First-principles data

With r²SCAN+rVV10, we obtain for Al2Ba3As4 (C2/c) an elastic stiffness constant C46 of -1.6 GPa.
Calculations on the (111) surface of Cr23C6-type Fe23B6 (Fm-3m) with r²SCAN yield a surface energy per unit area of 2.40 J m⁻².
With r²SCAN, we obtain for WRh2Pt (I4/mmm) an imaginary part of the interband dielectric function at 3 eV of 36 and an imaginary part of the interband dielectric function at 5 eV of 7.7.
Calculations on ErSi2 (Cmcm) with r²SCAN yield an average volume per atom of 19.5 Å³ per atom.
With r²SCAN, we obtain for PtCo2Nb2 (P4/mbm) a maximum spin moment within an atomic sphere of 0.69 Bohr magnetons, an average spin splitting in the highest 1 eV of occupied states of 0.062 eV, a mean spin-splitting energy over the first 1 eV of the unoccupied bands of 0.064 eV and a maximum current spin polarization of 38 %.
With r²SCAN+rVV10, we obtain for Sn2AgLaTe4 (P2/m) a conduction-band effective mass normal to the (001) plane of 0.17 mₑ, a me*[100] of 0.35 mₑ and an electron effective mass along the b axis of 0.38 mₑ.
With r²SCAN+rVV10, we obtain for Rb2PtSe2 (Immm) a ΔE_hull of 0.0 meV atom⁻¹, a cohesive energy of 3.69 eV atom⁻¹, a crystallographic density Dx of 6.06 g/cm3 and an energy of formation including the spin-orbit interaction of -1.042 eV atom⁻¹.
Calculations on the (110) surface of Ti2CoNi (P4/mmm) with RPBE yield an adsorption energy of atomic oxygen at the GGA-RPBE level of -2.38 eV, a RPBE-calculated adsorption energy E_ads for CO of -1.81 eV and a difference in adsorption energy (O minus CO) calculated with the RPBE functional of -0.57 eV.
With r²SCAN, we obtain for Al5PAs2Sb2 (R3m) a minimum optical phonon frequency ω_min at the Γ point (imaginary modes negative) of 43.92 1/cm, a lattice thermal conductivity (κxx + κyy + κzz)/3 at 300 K of 33.31 W/(m K), an in-plane (⊥ c) lattice thermal conductivity at 300 K of 39.49 W/(m K) and a Tr(κL)/3 at 300 K with zero isotopic mass variance of 33.79 W/(m K).
Calculations on Mo2Ti3Ge3 (P6_3/mcm) with r²SCAN yield a magnetic moment of 0.00 μB/atom.
With r²SCAN+SOC, we obtain for hole carriers in MoWS4 (P-3m1) (remark: The undoped crystal's own electrons and holes change the coefficient by 10 μV/K or more up to 10¹⁸ per cm³ at 900 K, and the second set's often at heavier doping and lower temperature too. Those values hang on the gap, and on giving electrons and holes the same relaxation time. r2SCAN usually makes a gap too narrow. HSE06 gives these bands a gap of 1.33 eV) a Seebeck coefficient S at T = 300 K and doping concentration 1e+18 cm⁻³ of 452 μV/K, a Seebeck coefficient S at T = 300 K and doping concentration 1e+19 cm⁻³ of 256 μV/K, a Seebeck coefficient S at T = 300 K and doping concentration 1e+20 cm⁻³ of 83 μV/K and a Seebeck coefficient S at T = 300 K and doping concentration 1e+21 cm⁻³ of 37 μV/K.
Calculations on PtPd2Hf (I4/mmm) with r²SCAN yield an absorption cross section per particle volume (C_abs/V) for a small sphere immersed in water, 400 to 700 nm of 9.0 μm²/μm³ and an absorption cross section per particle volume (C_abs/V) for a small sphere immersed in water, 700 to 1350 nm of 5.6 μm²/μm³.
With r²SCAN+SOC, we obtain for hole carriers in SnSrS2 (P2_1/c) a Seebeck coefficient S at T = 300 K and doping concentration 1e+18 cm⁻³ of 406 μV/K, a Seebeck coefficient S at T = 300 K and doping concentration 1e+19 cm⁻³ of 217 μV/K, a Seebeck coefficient S at T = 300 K and doping concentration 1e+20 cm⁻³ of 75 μV/K and a Seebeck coefficient S at T = 300 K and doping concentration 1e+21 cm⁻³ of 39 μV/K.
Calculations on Cu2RuAl3Co2 (I4mm) with PET-OMat-S (machine-learned potential) (remark: doubtful: it relaxed to a cell whose proportions differ from the given one's by over 8%) yield a formation energy from the elements of -0.25 eV atom⁻¹.
Calculations on conduction electrons in PdTa2S6 (C2/m) with r²SCAN+SOC (remark: The undoped crystal's own electrons and holes change the coefficient by 10 μV/K or more up to 10²⁰ per cm³ at 300 K, up to 10²⁰ at 600 K and up to 10²¹ at 900 K, and the second set's often at heavier doping and lower temperature too. Those values hang on the overlap, and on giving electrons and holes the same relaxation time. r2SCAN can close a real gap. HSE06 gives these bands a gap of 0.32 eV) yield a Seebeck coefficient S at T = 900 K and doping concentration 1e+19 cm⁻³ of -10 μV/K, a Seebeck coefficient S at T = 900 K and doping concentration 1e+20 cm⁻³ of -31 μV/K and a Seebeck coefficient S at T = 900 K and doping concentration 1e+21 cm⁻³ of -77 μV/K.
With r²SCAN, we obtain for RuBiSe (P2_1/c) an elastic stiffness constant C44 of 68.3 GPa, an elastic stiffness constant C55 of 66.2 GPa, an elastic stiffness constant C66 of 85.6 GPa, an elastic stiffness constant C15 of 10.1 GPa, an elastic stiffness constant C25 of -17.2 GPa and an elastic stiffness constant C35 of -8.6 GPa.
With r²SCAN+rVV10, we obtain for amorphous Bi0.54Ti0.27Zn0.19Ox (remark: a learned potential made the glass) a dens. of 7.191 g/cm3, a Young modulus of 63.361 GPa, a cation coordination number (mean) of 5.168, an average bond length d_avg of 2.145 Å and a formation energy per atom of -1.983 eV atom⁻¹.
With r²SCAN+U+rVV10, we obtain for TlCoCl4 (P-1) a me* (DOS) of 13 mₑ, an effective density of states in the conduction band at 300 K of 1.2e+21 per cm³, a ΔE to next CB (same spin) of 0.00 eV, a hole effective mass mh* of 5.4 mₑ, a hole DOS effective mass of 6.2 mₑ and a valence-band effective DOS at 300 K of 3.9e+20 per cm³.
Calculations on VNb2C3 (C2/m) with r²SCAN yield an average volume per atom of 10.6 Å³ per atom.
Calculations on Ga2Zn2ScSr (P-3m1) (cell parameters taken from SrYZn2Ga2) with DFT-LDA yield a density of states N(E) averaged over approximately EF ± 0.2 eV of 0.425 states/eV per atom.
Calculations on electrons in Ba(SCN)Cl (P21/m) with HSE06+SOC yield a highest power factor normalised by the relaxation time at 300 K of 12 ×10¹⁰ W/(m K² s).
Calculations on Pd5Mg4Y (P4/mmm) with r²SCAN yield an average volume per atom of 16.9 Å³ per atom.
With r²SCAN, we obtain for Sr2CaPdPt6B2 (R-3m) a product of resistivity and electron mean free path along the least favourable axis of 47.1 ×10⁻¹⁶ Ω m².
With r²SCAN+rVV10, we obtain for YGdRb2Te4 (P-3m1) an electron effective mass m* of 0.62 mₑ.
Calculations on natalyite (VNaSi2O6) with vdW-DF-cx yield a lattice constant a of 9.724 Å, a lattice parameter b of 8.723 Å, a lattice constant c of 5.252 Å and a beta of 106.47 degrees. As measured, it has a = 9.634, b = 8.741, c = 5.296 Å (on the paper's own axes).
With r²SCAN, we obtain for SnZn2Ti5 (I4/mmm) a d ln M/d ln V of 1.44 and a bulk modulus of 115 GPa.
Calculations on amorphous Se0.48Te0.27As0.14Ge0.11 with r²SCAN+rVV10 (remark: a learned potential made the glass; this method failed its lab check; its conductivities tend to be low) yield a kAF (T = 300 K) of 0.125 W/(m K) and an α(300 K) of 0.101 mm²/s.
Calculations on V7FeAg7BaF48 (C2/m) with r²SCANh yield a formation energy from the elements of -2.62 eV atom⁻¹.
Calculations on AuYSi2 (Cmcm) with r²SCAN yield an electronic density of states at the Fermi level N(EF) of 0.26 per eV per atom.
Calculations on Tl5BiS4 (C2/m) with HSE yield a calculated electronic band gap of 0.84 eV.
With HSE, we obtain for cadmium cyanamide (R-3m) a calculated direct gap Eg,dir of 3.675 eV.
With r²SCAN+rVV10, we obtain for FrNaHgSe2 (Cmme) a hole mass along the b-axis of 0.97 mₑ, a hole effective mass along c of 1.5 mₑ and a hole mass along the a-axis of 14 mₑ.